r2SCAN meta-GGA gives monoclinic Cr3NNi (space group P21/m, monoclinic) a formation energy of -0.19 eV/atom.
r2SCAN meta-GGA predicts that triclinic AlLaO3 (space group P-1, triclinic) has a formation energy of -3.50 eV/atom. In the lab, La2Al2O6 (R-3c) shows a formation enthalpy of -3588 kJ/mol (298 K).
HSE06 hybrid DFT predicts that Bi4Se3O4 (space group Amm2) has a formation energy of -0.77 eV/atom.
r2SCAN meta-GGA gives tetragonal AlCa2Cu4Zn3 (space group P-4m2, tetragonal) a formation energy of -0.19 eV/atom.
SCAN gives TlCdFCl2 (space group P21/m) (remark: doubtful: it includes the strain energy of another functional's geometry) a formation energy of -1.58 eV/atom.
r2SCAN meta-GGA predicts that rhombohedral Co15Mn2Y2 (space group R-3m, rhombohedral) has a formation energy of -0.11 eV/atom.
vdW-DF gives monoclinic Pt3S4Se4V (space group Pm, monoclinic) (remark: doubtful: it includes the strain energy of another functional's geometry) a formation energy of -0.39 eV/atom.
r2SCAN meta-GGA gives Ba5C2F2 (space group Cm) a formation energy of -1.39 eV/atom.
PET-OMat-S (machine-learned potential) gives trigonal ordered HgS0.5Se0.5 (space group P3m1, trigonal) a formation energy of -0.15 eV/atom.
GGA-PBEsol predicts that tetragonal Co3Fe3MnPt (space group P4mm, tetragonal) (remark: not the ground state) has a formation energy of 0.02 eV/atom.
r2SCAN+rVV10 gives triclinic Au2InSbSe4 (space group P1, triclinic) a formation energy of -0.20 eV/atom.
vdW-DF2 gives orthorhombic Co10Mo2RhRuW2 (space group Imm2, orthorhombic) (remark: doubtful: it includes the strain energy of another functional's geometry) a formation energy of 0.04 eV/atom.
r2SCAN+SOC predicts that monoclinic GePd5 (space group C2/m, monoclinic) has a formation energy of -0.28 eV/atom.
r2SCAN meta-GGA predicts that B2 AuCd (space group Pm-3m) has a formation energy of -0.21 eV/atom. Experimentally, it has a formation enthalpy of -37.8 kJ/mol.
GGA-PBEsol gives orthorhombic Mo2P4TaZr (space group Amm2, orthorhombic) a formation energy of -0.94 eV/atom.
r2SCAN meta-GGA predicts that orthorhombic Hf2MoO12P2 (space group Pbcn, orthorhombic) has a formation energy of -2.89 eV/atom.
GGA-PBEsol gives orthorhombic ordered In0.25Al0.75P0.5Sb0.5 (space group Cmm2, orthorhombic) a formation energy of -0.22 eV/atom.
DFT-LDA predicts that tetragonal AlCo2Ir (space group P4/mmm, tetragonal) (remark: doubtful: it includes the strain energy of another functional's geometry) has a formation energy of -0.26 eV/atom.
r2SCAN meta-GGA predicts that La2Ni3Si2 (space group C2/m) has a formation energy of -0.61 eV/atom.
MACE-MPA-0 (machine-learned potential) gives Ta4AlGa3B4 (space group Cm) a formation energy of -0.47 eV/atom.
HSE06 hybrid DFT predicts that scheelite-type MoO4Sr has a formation energy of -2.57 eV/atom. Measurements on it find a formation enthalpy of -370 kcal/mol, or -2.67 eV/atom (298 K).
GGA-PBEsol gives GeMnP2 chalcopyrite a formation energy of -0.02 eV/atom.
PET-MAD-S 1.6 (machine-learned potential) gives orthorhombic CuLiS (space group Cmcm, orthorhombic) a formation energy of -0.85 eV/atom.
DFT-LDA predicts that cubic IrNbSi (space group F-43m, cubic) has a formation energy of -0.73 eV/atom.